First-principles data

compound  space group  case  functional  remark  result  experiment
HfZrTiS6  Cm  -  DD-RSH-CAM  -  calculated minimum direct energy gap 1.561 eV  -
Ba2AgIn3  Cm, monoclinic  -  r2SCAN meta-GGA  -  bulk modulus K 34 GPa  -
ZnRh2Se4  Fd-3m, cubic  -  r2SCAN meta-GGA  -  energy above the convex hull 5 meV/atom; cohesive energy 3.81 eV per atom; ρ 6.83 g/cm^3  -
NaCl-type BaTe(100) surface  -  top layer BaTe, then BaTe  r2SCAN+rVV10  -  directionally averaged tensile surface stress 0.5 N/m  -
Rh2NiSb  I4/mmm, tetragonal  -  SevenNet-l3i5 (machine-learned potential)  -  formation energy per atom -0.26 eV per atom  -
KAs4O6(N3)  P6/mmm, hexagonal  -  r2SCAN meta-GGA  -  number of electrons in occupied 3p states per K atom 6.0; mean energy of the filled potassium 3p states measured from the valence band edge -12.24 eV; number of electrons in occupied 4s states per As atom 1.4; mean energy of the filled arsenic 4s states measured from the valence band edge -7.77 eV; number of electrons in occupied 4p states per As atom 1.7; mean energy of the filled arsenic 4p states measured from the valence band edge -4.66 eV  -
Nb2Ni2Ir  P4/mbm  -  r2SCAN meta-GGA  -  average Bader volume per Nb atom 12.5 Å^3; average Bader volume per Ni atom 12.6 Å^3; average Bader volume per Ir atom 20.1 Å^3  -
Ni3In2Au  P6/mmm, hexagonal  -  r2SCAN+SOC  -  DOS within ~0.2 eV of EF 0.784 states/eV per atom  -
film of largely disordered Ba3W on HfO2, with 4.5 interfacial O atoms per nm²  -  -  r2SCAN meta-GGA  a learned potential made the glass; this method failed its lab check  effective work function (EWF) 3.383 eV  -
Y2RhPt3Ge4  P-4m2  -  r2SCAN meta-GGA  -  wavelength of the dip in R(λ) 470 nm; reflectance at the dip 40 %  -
cubic Dy2O3  -  dysprosium-site calcium, Wyckoff site 8a, x = 0, y = 0, z = 0  r2SCAN with HSE06 band edges  further charges may be stable  number of unpaired electrons outside 4f shells in charge state 0 1; number of unpaired electrons outside 4f shells in charge state -1 0.00  -
Pm-3m LaZn(100) on Pnma TaVO5(100)  -  -  r2SCAN+rVV10 with HSE06 band edges  this method failed a lab check: a barrier's change between two metals on one substrate  barrier height ΦBn 0.07 eV; barrier height ΦBp 3.43 eV  -
Y2NiP2  P6_3/mmc, hexagonal  -  r2SCAN meta-GGA  -  V/N 19.1 Å^3/atom  -
Fr2NiBr5  I4mm, tetragonal  -  r2SCAN+U+rVV10 shifted to the HSE06 gap  -  calculated optical absorption onset relative to Eg 0.18 eV; energy at which direct absorption first reaches 10 per micrometre 1.12 eV; coefficient of direct absorption for 589 nm light 1.8 per μm; ideal solar cell efficiency for a 0.5 μm thick absorber with direct absorption only 22.4 %  -
Na2PuBr2Cl4  C2/m, monoclinic  -  r2SCAN+U  -  formation energy per atom -1.92 eV per atom  -
Tl2LaP2S7  C2/m  -  r2SCAN+rVV10  -  electric field gradient Vzz at La -11.5 ×10²¹ V/m²; La quadrupolar asymmetry parameter ηQ 0.75; abs(CQ) for La 57.3 MHz; highest La NQR frequency 11.5 MHz  -
ordered Mg0.5Zn0.5Se0.5S0.5  P3m1, trigonal  T = 300 K  r2SCAN meta-GGA  -  lattice thermal conductivity κL of an individual 100 nm crystallite along the a axis 9.9 W/(m K); κL along b in a single 100 nm grain 9.9 W/(m K); c-axis κph within one 100 nm crystallite 5.2 W/(m K)  -
Na2UF8  I4/mmm, tetragonal  -  r2SCAN meta-GGA  -  elastic stiffness constant C11 39.5 GPa; elastic stiffness constant C12 11.3 GPa; elastic stiffness constant C13 20.8 GPa; elastic stiffness constant C33 97.0 GPa; elastic stiffness constant C44 14.7 GPa; elastic stiffness constant C66 3.7 GPa  -
C2H9AsN4O4S  P-1, triclinic  -  r2SCAN+rVV10  -  distance between the nearest hydrogen and nitrogen atoms 1.01 Å; distance between the nearest hydrogen and oxygen atoms 1.01 Å; distance between the nearest carbon and nitrogen atoms 1.31 Å; distance between the nearest arsenic and oxygen atoms 1.66 Å; distance between the nearest carbon and sulfur atoms 1.69 Å  -
Sc7AsS5  Cmcm  -  r2SCAN meta-GGA  -  V/N 18.4 Å^3/atom  -
Na2CaLuF8  I-4m2, tetragonal  -  HSE06 hybrid DFT  -  maximum absolute site-projected moment within F spheres 0.13 μ_B  -
CrB-type YSi(010) surface  Cmcm, orthorhombic  -  r2SCAN meta-GGA  on (010), nearest to Si and Y  dissociative adsorption barrier of gas-phase NH3 (r2SCAN) 0.02 eV; energy barrier for NH3 dissociation from the molecularly adsorbed state (r²SCAN) 0.91 eV; r²SCAN transition state energy for dissociative chemisorption of NH3 0.02 eV; adsorption energy ΔE_ads of NH3 dissociated into neighboring fragments, calculated with r2SCAN -1.27 eV  -
MgB12C2  Imma, orthorhombic  carbon-site phosphorus, under the most favorable growth conditions for the defect  r2SCAN with HSE06 band edges  -  formation energy ΔEf with the Fermi level at the center of the bandgap 0.82 eV  -
film of largely disordered IrZr on HfO2, with 2 interfacial O atoms per nm²  -  -  r2SCAN meta-GGA  a learned potential made the glass  Φm of the separated electrode 3.851 eV; ideal work of separation with unrelaxed surfaces 4.375 J m⁻²  -
InSnBi  Pnma, orthorhombic  -  r2SCAN+rVV10  -  formation energy per atom 0.09 eV per atom  -
TbCrO4  I4_122, tetragonal  -  HSE06 hybrid DFT  -  high-frequency dielectric constant ε∞ 4.07; RI 2.02; refractive index anisotropy (Δn) 0.217; reflectivity below the band gap 0.114; electronic polarisability 9.62 Å³ per formula unit  -
Ba3SiO5  I4/mcm, tetragonal  self-trapped electron  r2SCAN meta-GGA  -  self-trapping energy 0.28 eV; energy level below the conduction band minimum 1.00 eV; energy cost of the lattice distortion 0.72 eV  -
BSe  R3m  -  r2SCAN+rVV10  -  elastic stiffness constant C11 266 GPa; elastic stiffness constant C12 39.6 GPa; elastic stiffness constant C13 6.6 GPa; elastic stiffness constant C33 34.1 GPa; elastic stiffness constant C44 9.4 GPa; elastic stiffness constant C14 2.5 GPa  -
Al2SSe2  I4_1md, tetragonal  sulfur-site antimony, substituted fraction x = 1/6  DFT-LDA  -  total magnetization of the cell 0.999 μ_B; maximum spin magnetic moment on a single atom 0.297 μ_B  -
fluorite CaF2(110) on bcc Nb(110)  -  -  r2SCAN+rVV10  this method missed its lab check  out-of-plane static dielectric constant of the film material (bulk value) 7.05; bulk high-frequency dielectric constant of the film material along the film normal 2.20  -
LiO4Cl  I-42m  -  MS2  -  V/N 11.8 Å^3/atom  LiO4Cl (Pnma): volume = 11.91 Å³/atom (173 K, diffraction)
Zr2N2Se  P6_3/mmc, hexagonal  -  strained cells' stresses (r2SCAN)  -  longitudinal modulus CL as entered in AMSET 261 GPa  -